alpha-ThSi2-type LaGe2 by r²SCAN -> V/N 24.1 Å^3/atom
K4Cu3O6 (Cm, monoclinic) by r²SCAN -> V/N 17.0 Å^3/atom
BaVS3 (P63/mmc, hexagonal) by r²SCAN -> V/N 22.0 Å^3/atom; vs observed: BaVS3 (Cmcm): volume = 21.73 Å³/atom (diffraction)
TiSiC2 (P3m1) by GGA-PBEsol -> V/N 11.5 Å^3/atom